Calculations on perovskite yttrium orthoscandate (uniaxial strain ε = -2% along [001]) with HSE12s yield an optical absorption threshold at 10 per micron of 7.071 eV, a R(589 nm) of 10.77 %, a n at 589 nm of 1.977, an extinction coefficient k at 589 nm of 0.000, a n at 193 nm of 2.440 and an extinction coefficient k at 193 nm of 0.000.
With DFT-r2SCAN, we obtain for PuPdPb in P63/mmc a magnitude of the Pu spin magnetic moment with spin-orbit coupling of 4.98 Bohr magnetons.
Calculations on NaAu(CN₃S₂)₂·3H₂O(010) surface in P1̄, no. 2 (H termination above H and O) with r²SCAN+rVV10 yield a filled surface-state position with respect to the VB maximum of 0.19 eV and a mean of the two principal surface stresses (tension positive) of -0.1 N/m.
Calculations on LaCu₂AlGe in P4/nmm, no. 129 with DFT-r2SCAN yield an ε1 at 633 nm of 0.57 and an ε2 at 633 nm of 15.
With rev-vdW-DF2, we obtain for W₂ZnO₄ in Fd3̄m, no. 227 ((111) in-plane biaxial strain of -1.5%) a calculated band gap of 0.00 eV.
With HSE06+SOC, we obtain for Ba₂ZnBiP in P2₁/m, no. 11 a S (undoped, highest-σ direction, 600 K) of 406 μV/K, a S (undoped, highest-σ direction, 900 K) of 265 μV/K, a thermopower S at 600 K (undoped, direction of second-highest electrical conductivity) of -129 μV/K, a thermopower S at 900 K (undoped, direction of second-highest electrical conductivity) of -77 μV/K and an intrinsic Seebeck coefficient along the least conductive principal axis at 900 K of -87 μV/K.
With r²SCAN+SOC, we obtain for ZrCo₈Zn₃ in P3m1, no. 156 a magnetocrystalline anisotropy constant of 1.10 MJ/m³, a magneto-crystalline anisotropy energy E_MCA of 0.13 meV per magnetic atom, a magnetocrystalline anisotropy field μ₀H_A of 2.9 T, a κ (magnetic hardness) of 1.23, a theoretical limit of the magnetic energy product (BH)_max of 182 kJ/m³ and a magnetization due to electron spin of 0.96 T.
Calculations on Sn₂SbSe in P4/mmm, no. 123 with r²SCAN+rVV10 yield a reflectance trough wavelength of 570 nm and a reflectance R(λ_dip) of 69 %.
With DFT-r2SCAN, we obtain for RbGeB₃O₇ in Pna2₁, no. 33 an elastic modulus c44 of 32.9 GPa, an elastic modulus c55 of 10.5 GPa and an elastic modulus c66 of 28.4 GPa.
Calculations on CdSbSe₂Cl(101) surface in Pnma, no. 62 with r²SCAN+rVV10 yield an E_surf of 0.30 J/m2.
With DFT-r2SCAN, we obtain for Pb₂In₃Cl₇(110) surface in Cmc2₁, no. 36 (remark: perhaps lowered by a distortion) an E_surf of 0.09 J/m2.
Calculations on a native bismuth interstitial in CaBi₂O₄ in C2/c, no. 15 (growth conditions giving the lowest defect formation energy) with r²SCAN with HSE06 band edges yield a defect formation energy at the valence band maximum (q = +2) of -1.08 eV, a defect formation energy at the valence band maximum (q = 0) of 3.67 eV, a defect formation energy at the valence band maximum (q = -1) of 5.83 eV, a defect formation energy at the valence band maximum (q = -2) of 9.05 eV and a defect formation energy at the valence band maximum (q = -3) of 12.14 eV.
Calculations on RbTlBa₂Br₆ in R3, no. 146 with LAK yield a calculated minimum direct band gap of 4.618 eV.
In the lab, unstrained TlSbF4 (P21/c) shows a volume of 18.04 Å³/atom (diffraction). Calculations on TlSbF4 in C2 (+1% biaxial strain in the (001) plane) with MACE-MPA-0 (machine-learned potential) yield a volume of 23.7 Å^3/atom.
Calculations on the (100) surface of Sr2Ga2S5 in Pbca (ending in half a plane of Sr2S2 over S) with DFT-r2SCAN yield a mean of the two principal surface stresses (tension positive) of 0.2 N/m.
Calculations on the (001) surface of Sc2NbC3 in Immm with DFT-r2SCAN yield an electron work function of 4.25 eV.
With r²SCAN with HSE06 band edges, we obtain for In on AlGaSb2(001) (remark: this method failed a lab check: a barrier's change between two contacts on one III–V crystal; this method failed a lab check: a barrier's change between two nitrides or other such compounds on Si or Ge) an electron Schottky barrier of 0.64 eV and a hole Schottky barrier of 0.21 eV.
With DFT-r2SCAN, we obtain for Sc₂IrGa₃ in Fmmm, no. 69 a DOS at EF of 0.41 per eV per atom.
Calculations on MgFe₃C in R3̄m, no. 166 with DFT-r2SCAN (remark: metallic, and in good metals electrons carry most of the heat) yield a B/G ratio of 1.57, a longitudinal wave velocity of 6.73 km/s, a transverse sound velocity of 3.95 km/s, a Debye sound velocity vD of 4.38 km/s, a θ_Debye of 571 K and a minimum lattice contribution to the thermal conductivity of 1.6 W m-1 K-1.
With the bands' velocities (r²SCAN, with PBEsol's spin-orbit correction), we obtain for Bi3Te4 in R-3m a plasma frequency (r2SCAN, with any SOC correction) of 2.77 eV.
Calculations on C16H24Mn3N22O10 in P-1 with DFT-HSE06 yield a calculated smallest direct band-gap energy Eg,dir of 2.55 eV.
Calculations on Zn₅SeS₄ in I4̄m2, no. 119 with DFT-r2SCAN yield a κph,a (300 K, r2SCAN BTE) of 19.56 W m-1 K-1, a lattice thermal conductivity along the b axis at 300 K (BTE, r2SCAN) of 19.56 W m-1 K-1, a lattice thermal conductivity along the c axis at 300 K (BTE, r2SCAN) of 14.89 W m-1 K-1, a r2SCAN BTE mean free path Λ50 at 50% thermal conductivity accumulation at 300 K of 219.4 nm, a Tr(κL)/3 of the isotopically pure material at 300 K (BTE, r2SCAN functional) of 18.89 W m-1 K-1 and a four-phonon contribution to the total scattering rate of heat-carrying phonons at 300 K (BTE, r2SCAN) of 15.0 %.
With r²SCAN+rVV10, we obtain for amorphous La₀.₈₉Al₀.₁₁O₁.₅ (remark: a learned potential made the glass; this method failed its lab check; its conductivities tend to be low) a thermal conductivity at 600 K from Allen-Feldman theory of 0.783 W m-1 K-1.
With DFT-r2SCAN, we obtain for CaLa in Pmmn, no. 59 an average Bader volume of Ca of 23.3 Å³ and an average Bader volume of La of 57.0 Å³.